Simulation summary

a learned potential, quasi-harmonic to first order, at constant pressure, on a structure that the potential relaxed and DFT didn't run on MgPd6BBi [F-43m, No. 216] finished: constant-pressure heat capacity at 300 K from a machine-learning potential = 212.4 J/(mol K)
PBEsol run on half-Heusler TiNiSn [F-43m] finished: lowest zone-center optical phonon frequency (negative if imaginary) = 225.7 cm⁻¹, directionally averaged linear coefficient of thermal expansion (CTE) at 300 K = 8.464 ppm/°C, Grüneisen parameter at 300 K = 1.550, constant-pressure heat capacity (Cp) at 300 K = 69.81 J/(mol K), standard entropy at 298.15 K = 86.43 J/(mol K); vs expt.: linear thermal expansion coefficient = 10.3 10⁻⁶/K (cubic half-Heusler, 295 K, temperature-dependent powder X-ray diffraction)
PET-OMAD-S (machine-learned potential) run on Mg2Pb [Fm-3m, No. 225] finished: lowest zone-center optical phonon frequency (negative if imaginary) = 174.6 cm⁻¹, directionally averaged linear coefficient of thermal expansion (CTE) at 300 K = 25.38 ppm/°C, Grüneisen parameter at 300 K = 2.006, constant-pressure heat capacity (Cp) at 300 K = 74.73 J/(mol K), standard entropy at 298.15 K = 115.35 J/(mol K); vs expt.: linear thermal expansion coefficient = 21.5 10⁻⁶/K (298 K), heat capacity = 72.43 J/(mol K) (300 K), standard entropy = 119.3 J/(mol K) (298 K)
PBEsol, harmonic run on TlGaCl4 [I41/a, No. 88] finished: PBEsol first phonon gap edge ratio (upper/lower, 1 if gapless) = 1.19, ZPE (PBEsol) = 25.6 meV/atom, vibrational entropy at 298 K (PBEsol) = 272.4 J/(mol K)
PBEsol run on CuAu-ordered Ga2AsSb [P-4m2] finished: standard entropy at 298.15 K = 145.04 J/(mol K)
PBEsol, harmonic run on NdRe6Si2 [I4/mmm, No. 139] finished: PBEsol first phonon gap edge ratio (upper/lower, 1 if gapless) = 1.59, ZPE (PBEsol) = 35.1 meV/atom, vibrational entropy at 298 K (PBEsol) = 284.4 J/(mol K), constant-volume heat capacity at 298 K (PBEsol, harmonic approximation) = 206.1 J/(mol K)
PBEsol+DMFT at 600 K with a fixed double counting run on TiNi4P2 [P42/mnm, No. 136], double counting: fixed, kelvin: 600 finished: magnetic-ion character at the poorer band edge in DMFT, set to 0 if gapless or if a wide band determines the gap = 0.0 %, electronic heat capacity coefficient by DMFT = 23.8 mJ/(mol K²)
PBEsol, harmonic, at constant volume run on AgBiTe2 [Fd-3m, No. 227] finished: constant-volume heat capacity at 298 K (PBEsol, harmonic approximation) = 98.4 J/(mol K)
PET-OMAD-S (machine-learned potential) run on Hf2ZrC3 [P-3m1, No. 164] finished: lowest zone-center optical phonon frequency (negative if imaginary) = 111.5 cm⁻¹, directionally averaged linear coefficient of thermal expansion (CTE) at 300 K = 5.467 ppm/°C, basal-plane linear expansion coefficient α⊥ at 300 K = 6.159 ppm/°C, linear expansion coefficient α∥c at 300 K = 4.083 ppm/°C, Grüneisen parameter at 300 K = 1.441, constant-pressure heat capacity (Cp) at 300 K = 115.38 J/(mol K)
PBEsol, harmonic run on Pt2HgTe [P-6m2, No. 187], element: Te finished: PBEsol first phonon gap edge ratio (upper/lower, 1 if gapless) = 1, ZPE (PBEsol) = 18.7 meV/atom, vibrational entropy at 298 K (PBEsol) = 182.4 J/(mol K), constant-volume heat capacity at 298 K (PBEsol, harmonic approximation) = 97.6 J/(mol K), average Te vibrational frequency (PBEsol) = 114 cm⁻¹, single-axis r.m.s. vibration amplitude of tellurium at 298 K calculated with the PBEsol functional = 0.085 angstrom
a learned potential, quasi-harmonic to first order, at constant pressure, on a structure that the potential relaxed and DFT didn't run on CaWO4 [P2/c, No. 13] finished: constant-pressure heat capacity at 300 K from a machine-learning potential = 112.8 J/(mol K); vs expt.: CaWO4 (tetragonal, I41/a): heat capacity = 110 J/(mol K)
PBEsol, quasi-harmonic to first order, at constant pressure run on RbLiS [P4/nmm, No. 129] finished: heat capacity at constant pressure at 300 K by PBEsol = 71.1 J/(mol K)